Crystal, Symmetry, System, experimental value, Theory, Result
TiNb₁₄Pt, Cmmm, -, -, DFT (r2SCAN), magnetic moment at the Ti site 0.56 μ_B
TlEuMo₂O₈, P4/nnc, "(101) facet, top layer half a plane of Tl, then O", -, DFT (r2SCAN), local moment on the europium atoms nearest the surface 5.98 μ_B
Li₂O₂ (lithium peroxide), Pnma, -, "Li2O2 (P63/mmc): optical gap = 3.0 eV (powder, 295 K, UV/Vis diffuse reflectance)", hybrid DFT (HSE06), theoretical minimum vertical gap between the valence and conduction bands 5.30 eV; theoretical band gap including spin-orbit coupling 4.29 eV
Y₂ScPt₆Pd₃, C2/m, biaxially strained by -0.75% in the (010) plane, -, PET-MAD-S 1.6 (machine-learned potential), lowest q = 0 optical phonon frequency ν_opt (minus sign if imaginary) 69.56 cm-1